formula, space group, system, functional, remark, result, expt.
Mo3P (trimolybdenum phosphide), I-42m, -, r²SCAN, -, bulk modulus 270 GPa, -
Al3F14Na5, P4/mnc, -, "PET-OMat (a learned potential that was trained on PBE), at its own relaxed structure and not DFT's", -, volume 12 Å³ per atom, volume = 11.63 Å³/atom (diffraction)
As2Cd2KRb, P-3m1, cell parameters taken from RbKCd2P2, GGA-PBEsol, -, lowest optical phonon at the zone centre (negative if imaginary) 38.14 cm⁻¹, -
Pb3S4Se2Sn3, P3m1, [11-20] axis strained uniaxially by -1%, r²SCAN, "doubtful: the cells may differ in a second way, such as a distortion that only some of them made, so their differences needn't come from the stated change", volume 27 Å³ per atom, -
B3CrO9Sr3, R-3, -, r2SCAN+U, -, mean Bader charge (Sr) 1.65 e; mean Bader charge (Cr) 1.92 e; mean Bader charge (B) 2.40 e; mean Bader charge (O) -1.56 e, -
Al3CN2Zr6, C2/m, -, GGA-PBEsol, -, lowest optical phonon at the zone centre (negative if imaginary) 125.0 cm⁻¹, -
bilayer TiVSe4, -, -, r2SCAN+rVV10, -, normal stiffness 65.5 GPa/nm; shear stiffness 23.6 GPa/nm; gap between the layers' outermost nuclei 3.044 Å, -
CuZn (110) contact to single-layer phosphorene, -, -, r2SCAN+rVV10 with HSE06 band edges, "this method failed a lab check: a barrier's change between two contacts, against spectra", electron barrier 0.491 eV; hole barrier 1.026 eV, -
SiO2 (silica), Ibam, "Re_{Si} (site 1 of 2), 1 in every 12 substituted", B3LYP, -, calculated widest gap near the Fermi level 2.946 eV; calculated gap between filled and empty levels 2.942 eV; net spin moment of the cell 1 μB; largest spin moment on one atom 0.804 μB, undoped SiO2 (phase not stated): band gap = 9.0 eV (indirect)
BiLaO3, R3c, free holes, r2SCAN + SOC, -, Seebeck coefficient at 300 K (doping 1e+18 per cm³) 736 μV/K; Seebeck coefficient at 300 K (doping 1e+19 per cm³) 538 μV/K; Seebeck coefficient at 300 K (doping 1e+20 per cm³) 343 μV/K; Seebeck coefficient at 300 K (doping 1e+21 per cm³) 173 μV/K, -
BaGe2, P4332, -, r²SCAN, -, electron density of states mass 2.6 m_e; effective density of conduction states at 300 K 1.1e+20 per cm³; distance to the next conduction band 0.00 eV; hole mass 0.26 m_e; hole density of states mass 0.84 m_e; effective density of valence states at 300 K 1.9e+19 per cm³, -
Se6SnY3, Cmc2_1, -, r2SCAN+rVV10, -, mean Bader charge (Y) 1.97 e; mean Bader charge (Sn) 1.07 e; mean Bader charge (Se) -1.16 e, -
Cu3SrZn, Imma, -, r²SCAN, -, permittivity at 633 nm (ε1) -9.7; permittivity at 633 nm (ε2) 15, -
C16H11BrO2, P-1, -, r2SCAN+rVV10, -, elastic constant (C24) 1.0 GPa; elastic constant (C25) -0.6 GPa; elastic constant (C26) -5.7 GPa; elastic constant (C34) 0.7 GPa; elastic constant (C35) 3.1 GPa; elastic constant (C36) 0.4 GPa, -
non-crystalline Hf0.57Si0.27Al0.11Zr0.05Ox, -, -, r2SCAN with HSE06's shift, a learned potential made the glass, calculated Tauc gap 5.742 eV; refractive index at 633 nm 1.886, -
CuInLu, P-62m, -, r²SCAN, -, resistivity rise at 300 K 0.35 % per K; resistivity at 77 K 4.3 μΩ cm; resistivity of 8nm wire along best of three axes at 300 K 15 μΩ cm; current weighted mean free path at 300 K 10 nm; Drude lifetime at 300 K 13 fs; electronic thermal conductivity by Wiedemann Franz at 300 K 34 W/(m K), -
AsCl3 (arsenic(III) chloride), R-3, under 6 GPa pressure, vdW-DF, without LO-TO splitting, top optical phonon 333 cm⁻¹, -
(110) RuTaTi4 surface, C2/m, t_film = 11.6 Å, GGA-PBEsol, -, work function 3.5 eV, -
CuReO4, Cmcm, -, r2SCAN+U, -, volume 14 Å³ per atom, -
Ge2In2Sr, P-3m1, -, r²SCAN, -, quadrupole coupling size (In) 76.1 MHz; highest NQR line (In) 12.7 MHz; field gradient Vzz (Ge) -1.00 ×10²¹ V/m²; field gradient's asymmetry (Ge) 0.00; quadrupole coupling size (Ge) 4.75 MHz; highest NQR line (Ge) 0.792 MHz, -
amorphous Sr48Si47Ti5 oxynitride with 27% N, -, -, HSE, a learned potential made the glass, calculated gap with tail states 3.962 eV, -
ORuZr6, P-1, -, r²SCAN, -, elastic constant (C11) 233 GPa; elastic constant (C12) 72.1 GPa; elastic constant (C13) 80.0 GPa; elastic constant (C22) 238 GPa; elastic constant (C23) 84.2 GPa; elastic constant (C33) 223 GPa, -
rock-salt NbC, Fm-3m, -, r²SCAN, -, volume 11 Å³ per atom, volume = 11.16 Å³/atom (diffraction)
Sc2ZrCu, P4/mmm, -, r²SCAN, -, quadrupole coupling size (Zr) 5.63 MHz; highest NQR line (Zr) 1.69 MHz; field gradient Vzz (Cu) -1.34 ×10²¹ V/m²; field gradient's asymmetry (Cu) 0.00; quadrupole coupling size (Cu) 7.11 MHz; highest NQR line (Cu) 3.55 MHz, -